DFT results

crystal, symmetry, system, theory, result, experiment
AgGaP2S6, "C2, No. 5", -, r²SCAN with spin–orbit coupling, "σ/τ (undoped, 900 K) 0.0018 ×10¹⁸ per Ω m s", -
Ca2Cu4GaGe3, "P-4m2, No. 115", -, r2SCAN, Im ε_inter at ħω = 0.5 eV 57; Im ε_inter at ħω = 0.75 eV 36; Im ε_inter at ħω = 1 eV 20; Im ε_inter at ħω = 1.25 eV 17; Im ε_inter at ħω = 1.5 eV 16; Im ε_inter at ħω = 2 eV 12, -
Cu4HfSe4, I-42m, at 300 K, r2SCAN, percentage ratio of third-order to harmonic forces under classical thermal sampling 20; 4ph percentage of the scattering rate of heat-carrying modes 11; coherences' conductivity κ_C as a percentage of total lattice thermal conductivity 5, -
SrCu2O2, "I41/amd, No. 141", -, HSE06, calculated band gap E_g 3.12 eV, band gap = 3.3 eV